First-principles data

Crystal, Symmetry, System, Method, Remark, Result, experiment
K3AgSn3Se8, P4/nbm, -, r²SCAN+rVV10, -, m* of holes parallel to the (001) plane 2.1 m0; effective mass of holes in the c direction 15 m0, -
3R-MoSe2, -, "+1.5% uniaxial deformation along [1-100], cell otherwise fixed", LDA, -, calculated energy gap 0.87 eV, "MoSe2 (R3m): optical gap = 1.54 eV (nanostructure, 1 layer, photoluminescence)"
Sr2EuPtO6, No. 14, -, r²SCAN, -, Bader volume averaged over Sr sites 16.6 Å3; Bader volume averaged over Eu sites 14.3 Å3; Bader volume averaged over Pt sites 11.7 Å3; Bader volume averaged over O sites 13.6 Å3, -
tetragonal KN3, I4/mcm, -3% uniaxial strain along [100], r²SCAN, -, mean atomic volume 16.1 Å^3/atom, unstrained KN3 (I4/mcm): volume = 16.62 Å³/atom (diffraction)
PdSnGe, Pmn21, -, r²SCAN, -, mean atomic volume 20.2 Å^3/atom, -
Sc3Al2B2, Cmmm, -, r²SCAN, -, "resistivity × MFP, worst axis 73.4 ×10⁻¹⁶ Ω m²", -
Ti2PS2, No. 166, -, r²SCAN+rVV10, -, Ti-site V_zz -0.75 ×10²¹ V/m²; asymmetry parameter of the electric field gradient at Ti 0.00; size of the Ti NMR quadrupolar coupling C_Q 4.48 MHz; position of the highest-frequency peak in the titanium NQR spectrum 0.960 MHz; P-site V_zz -1.68 ×10²¹ V/m²; asymmetry parameter of the electric field gradient at P 0.00, -
Na2PdP2O7, C2/c, interstitial H, r²SCAN with HSE06 band edges, -, number of unpaired electrons (q = +1) 0.00; number of unpaired electrons (q = 0) 1, -
Pd2In2Bi, P4/mbm, -, r²SCAN, -, DOS at E_F 0.34 per eV per atom, -
SrZn(SeO4)2, R-3, electrons, HSE06 + SOC, -, thermoelectric power (TEP) at 900 K with doping of 1e+18 per cubic centimetre -535 μV/K; thermoelectric power (TEP) at 900 K with doping of 1e+19 per cubic centimetre -339 μV/K; thermoelectric power (TEP) at 900 K with doping of 1e+20 per cubic centimetre -157 μV/K, -
Ca2PdP2, No. 12, -, r²SCAN, -, "resistivity × MFP, worst axis 74.5 ×10⁻¹⁶ Ω m²", -
chalcopyrite AgAlTe2, -, -, r²SCAN, without LO-TO splitting, maximum zone-center phonon frequency (no LO-TO splitting) 314 cm^-1, -